Computed values

chalcopyrite CuAlTe$_{2}$, (001) biaxial strain, ε = -0.8% | PET-OMat-S (machine-learned potential) (remark: without LO-TO splitting) | maximum zone-center phonon frequency (no LO-TO splitting) 312 cm-1
C$_{3}$S$_{8}$ (P$\bar{1}$), pressurized to 3 GPa | rVV10 (remark: without LO-TO splitting) | maximum zone-center phonon frequency (no LO-TO splitting) 1405 cm-1
ZnInON (Pmc2$_{1}$) | r2SCAN meta-GGA (remark: without LO-TO splitting) | maximum zone-center phonon frequency (no LO-TO splitting) 579 cm-1
PoCl (C2/m), (001) biaxial strain, ε = +2.25% | DFT-LDA (remark: doubtful: it relaxed to a cell whose proportions differ from the given one's by over 8%; without LO-TO splitting) | maximum zone-center phonon frequency (no LO-TO splitting) 188 cm-1
rock-salt InAs (Fm-3m) | PET-MAD-S 1.6 (machine-learned potential) (remark: without LO-TO splitting) | maximum zone-center phonon frequency (no LO-TO splitting) 105 cm-1; vs measured: InAs (F-43m): highest zone-centre phonon 221.8 cm⁻¹ (polycrystal, 295 K, micro-Raman)
Ag$_{2}$In$_{2}$Se$_{3}$S (Pm), +1% [010] uniaxial strain | DFT (PBEsol) (remark: without LO-TO splitting) | maximum zone-center phonon frequency (no LO-TO splitting) 331 cm-1
cubic perovskite KCoF$_{3}$ | r2SCAN+U (remark: without LO-TO splitting) | maximum zone-center phonon frequency (no LO-TO splitting) 446 cm-1; vs measured: highest zone-centre phonon 422.9 cm⁻¹ (infrared reflectivity fit)
GaAl$_{5}$P$_{3}$Sb$_{3}$ (Pmm2) | r2SCAN meta-GGA (remark: without LO-TO splitting) | maximum zone-center phonon frequency (no LO-TO splitting) 424 cm-1
Ca2ScWS3O3 (P1) | PET-OMAD-S (machine-learned potential) (remark: without LO-TO splitting) | maximum zone-center phonon frequency (no LO-TO splitting) 742 cm-1
LiIn$_{3}$As$_{2}$S$_{2}$ (P$\bar{4}$m2) | DFT (PBEsol) (remark: without LO-TO splitting) | maximum zone-center phonon frequency (no LO-TO splitting) 382 cm-1
Ca3AgIn2 (P4/mmm) | PET-OMAD-S (machine-learned potential) (remark: without LO-TO splitting) | maximum zone-center phonon frequency (no LO-TO splitting) 177 cm-1
VNi (Pm$\bar{3}$m) | HSE12 (remark: without LO-TO splitting) | maximum zone-center phonon frequency (no LO-TO splitting) 277 cm-1
K4Mo2O6S2·3H2O (C2/c) | r2SCAN meta-GGA (remark: without LO-TO splitting) | maximum zone-center phonon frequency (no LO-TO splitting) 3558 cm-1
MgCoSn (P4/nmm) | r2SCAN meta-GGA (remark: doubtful; without LO-TO splitting) | maximum zone-center phonon frequency (no LO-TO splitting) 255 cm-1
ordered Rb$_{0.5}$K$_{0.5}$Br (Fm$\bar{3}$m) | HSE06 hybrid DFT (remark: without LO-TO splitting) | maximum zone-center phonon frequency (no LO-TO splitting) 83 cm-1
Li$_{5}$PS (P4/mmm), +1.6% [001] uniaxial strain, lateral dimensions fixed | DFT (PBEsol) (remark: without LO-TO splitting) | maximum zone-center phonon frequency (no LO-TO splitting) 474 cm-1
Ga$_{2}$Te$_{5}$ (I4/m), +2.4% [001] uniaxial strain, lateral dimensions fixed | r2SCAN meta-GGA (remark: without LO-TO splitting) | maximum zone-center phonon frequency (no LO-TO splitting) 228 cm-1
Ge3PO4F3 (P1) | DFT (PBEsol) (remark: without LO-TO splitting) | maximum zone-center phonon frequency (no LO-TO splitting) 1039 cm-1
PbVO3 (P4mm) | r2SCAN+U (remark: without LO-TO splitting) | maximum zone-center phonon frequency (no LO-TO splitting) 890 cm-1; vs measured: highest zone-centre phonon 876 cm⁻¹ (powder, unpolarized Raman)
HfNbZnIn (P4mm) | HSE06 hybrid DFT (remark: without LO-TO splitting) | maximum zone-center phonon frequency (no LO-TO splitting) 220 cm-1
AcScSeO$_{6}$ (P312), constrained to the AcScTeO$_{6}$ lattice | DFT (PBEsol) (remark: without LO-TO splitting) | maximum zone-center phonon frequency (no LO-TO splitting) 628 cm-1
SrBiPO$_{6}$ (P312) | MACE-MPA-0 (machine-learned potential) (remark: without LO-TO splitting) | maximum zone-center phonon frequency (no LO-TO splitting) 652 cm-1
VTa3B4 (Pmm2) | MACE-MPA-0 (machine-learned potential) (remark: without LO-TO splitting) | maximum zone-center phonon frequency (no LO-TO splitting) 613 cm-1
TiSnPtS6 (P3m1), on the lattice of TiSnPtSe6 | r2SCAN+D3(BJ) (remark: without LO-TO splitting) | maximum zone-center phonon frequency (no LO-TO splitting) 347 cm-1